Simulation summary

* AlPd5Nb (P4/mmm, no. 123): r2SCAN volume 15.6 Å³/atom
* carbon dioxide-I, +1.5% uniaxial deformation along [110]: HSE06+D3 volume 15.4 Å³/atom [observed: unstrained CO2 (Pa-3): volume 14.82 Å³/atom (150 K, diffraction)]
* B7N3P3As (Imm2, no. 44), at p = 12 GPa: PBEsol volume 8.8 Å³/atom
* ZnRh4Zr2Sc (R-3m, no. 166), under biaxial strain of +1.5% in the (11-20) plane: PET-MAD-S 1.6 (machine-learned potential) volume 16.5 Å³/atom
* Ga3PdZr3 (C2/m, no. 12): r2SCAN volume 18.5 Å³/atom
* SbSe2 (P-1, no. 2): PET-MAD-S 1.6+D3(BJ) (machine-learned potential) volume 28.0 Å³/atom
* Mg2BaSi2O7 (C2/c, no. 15): rigid-ion Morse (force field) volume 13.3 Å³/atom [observed: volume 13.19 Å³/atom (diffraction)]
* AgRu2Y4 (R-3m, no. 166): PBEsol volume 22.4 Å³/atom
* Al8PdSi7O28 (P1, no. 1): r2SCAN volume 10.8 Å³/atom
* BiCa2K2As (P4mm, no. 99): LDA volume 34.5 Å³/atom
* AgNa2AsS4 (I-4, no. 82): r2SCAN volume 23.2 Å³/atom
* γ-ammonium bromide (P4/nmm, no. 129): r2SCAN+rVV10 volume 10.7 Å³/atom [observed: volume 11.70 Å³/atom (diffraction)]
* Cs7Sc15S18 (R-3): r2SCAN+rVV10 volume 32.2 Å³/atom
* CsUO2(NO3)3 (caesium uranyl nitrate) (R-3c, no. 167): r2SCAN volume 16.5 Å³/atom
* C40 tantalum disilicide (P6_422, no. 181), under biaxial strain of -1.5% in the (0001) plane: CHGNet 0.3.0 (machine-learned potential) volume 14.4 Å³/atom [observed: unstrained TaSi2 (P6422): volume 14.47 Å³/atom (diffraction)]
* BiTlNa2I4Br2 (P1, no. 1): PBEsol+D3(BJ) volume 35.6 Å³/atom